First-principles data

PBE run on Hf3Rh2IrBi3 in I-4m2 finished: density = 12.94 g/cm³, cohesive energy = 5.68 eV/atom, states at Fermi level = 0.008 per eV per atom
r²SCAN+rVV10 run on Rb₃GdBr₆ in C2 (remark: the magnetic order is undecided) finished: net magnetic moment = 0.70 μB/atom
r2SCAN run on AuCu3-type YIn₃ in Pm-3m, at the lattice parameters of YSn₃ finished: calculated band gap = 0.00 eV; vs measured: unstrained YIn3 (Pm-3m): band gap = 0 eV (a metal, no gap)
r2SCAN run on YTeSe in P4/nmm finished: formation energy = -1.54 eV/atom
r²SCAN+U run on SrMnHf₂O₆ in Pmn2₁ finished: volume = 12.7 Å³/atom
AM05 run on TiTaW₂ in P4mm finished: volume = 16.0 Å³/atom
r²SCAN+rVV10 run on PbZrF6 in Pmma finished: net magnetic moment = 0.00 μB/atom
r2SCAN run on Al₄CO₄ in I-4 finished: net magnetic moment = 0.00 μB/atom